DFT results

crystal  space group  case  lab value  functional  result
hexagonal close-packed Lu  -  +2% uniaxial strain along [0001], other dimensions held  -  PET-OMAD-S (machine-learned potential)  lowest optical phonon at the zone centre (negative if imaginary) 63.17 cm⁻¹
GaAl3N4  #115  +1% uniaxial strain along [001]  -  PET-OMAD-S (machine-learned potential)  lowest optical phonon at the zone centre (negative if imaginary) 174.8 cm⁻¹
rock-salt TiC  Fm-3m  +1.6% biaxial strain in the (110) plane  -  PET-OMAD-S (machine-learned potential)  lowest optical phonon at the zone centre (negative if imaginary) 476.3 cm⁻¹
antifluorite Li2O  -  +2% biaxial strain in the (001) plane  -  PBEsol  lowest optical phonon at the zone centre (negative if imaginary) 413.7 cm⁻¹
Cd3BN3  P4/mmm  -  -  SevenNet-0 (machine-learned potential)  lowest optical phonon at the zone centre (negative if imaginary) 50.52 cm⁻¹
InBNP  #156  -  -  LDA  lowest optical phonon at the zone centre (negative if imaginary) 131.0 cm⁻¹
Ti2MoCN2  #139  -  -  PBEsol  lowest optical phonon at the zone centre (negative if imaginary) 161.3 cm⁻¹
Sr2AlVO6  #123  -  -  PET-OMat-S (machine-learned potential)  lowest optical phonon at the zone centre (negative if imaginary) -264.0 cm⁻¹
CdCl2  #166  -1.2% biaxial strain in the (0001) plane  -  PBE+D3(BJ)  lowest optical phonon at the zone centre (negative if imaginary) 125.7 cm⁻¹; mean lattice thermal conductivity at 300 K 2.598 W/(m K); lattice thermal conductivity across the c axis at 300 K 3.463 W/(m K); mean lattice thermal conductivity at 300 K with a single isotope of each element 2.617 W/(m K)
GaAlN2  #26  -  -  PBEsol  lowest optical phonon at the zone centre (negative if imaginary) 140.1 cm⁻¹; mean lattice thermal conductivity at 300 K 121.1 W/(m K); mean lattice thermal conductivity at 300 K with a single isotope of each element 127.5 W/(m K)
c-BP  -  +0.5% uniaxial strain along [111]  unstrained BP (F-43m): thermal conductivity 490 W/(m K), thermal conductivity 350 W/(m K) (300 K), thermal conductivity 540 W/(m K)  PBEsol  lowest optical phonon at the zone centre (negative if imaginary) 805.1 cm⁻¹; mean lattice thermal conductivity at 300 K 492.6 W/(m K); lattice thermal conductivity across the c axis at 300 K 495.5 W/(m K); lattice thermal conductivity along the c axis at 300 K 486.7 W/(m K); mean lattice thermal conductivity at 300 K with a single isotope of each element 550.6 W/(m K)
NbRu2Al  #123  -  -  PBEsol  lowest optical phonon at the zone centre (negative if imaginary) 156.9 cm⁻¹; resistivity from phonons at 300 K (in the basal plane) 10.48 μΩ cm; resistivity from phonons at 300 K (along c) 29.16 μΩ cm; electron-phonon coupling constant λ 0.272; electrons' mean free path at 300 K 23.07 nm